HfRu2Si2 in I4/mmm by r²SCAN → volume per atom 15.3 Å³ per atom
Ag1 Br6 Cs2 Te1 in I4/mmm by r2SCAN+rVV10 → D_calc 4.61 g/cm³, decomposition energy (negative if stable) 64 meV/atom, cohesive energy (E_coh) 2.69 eV/atom, DOS at the Fermi level 0.12 per eV per atom
indium in I4/mmm by r²SCAN → volume per atom 26.3 Å³ per atom [measured: volume 26.14 Å³/atom (diffraction)]
Cs4BaAs2 in P42/mcm by r2SCAN+rVV10 → decomposition energy (negative if stable) 7 meV/atom
Ca1 Cr1 Na2 O4 in Pmn21 by r2SCAN+U → theoretical VBM–CBM gap 1.97 eV
Ga2 Ir3 Mn1 in P4/mmm by r²SCAN → maximum local magnetic moment 3.91 μB, spontaneous magnetization 0.00 T, magnitude of the spin polarisation of the Fermi-level density of states 0.0 %, FM stabilisation energy against the most favourable competing order -23 meV per magnetic atom
B2 N1 P1 in P-4m2 by GGA-PBEsol → transverse elastic wave velocity in the polycrystal 8.092 km/s, θD from the mean sound velocity 1296 K
PtClBr, sheet, two layers, turned 180°, Br over Pt by DFT-LDA → DOS within ~0.2 eV of EF 1.956 states/eV per atom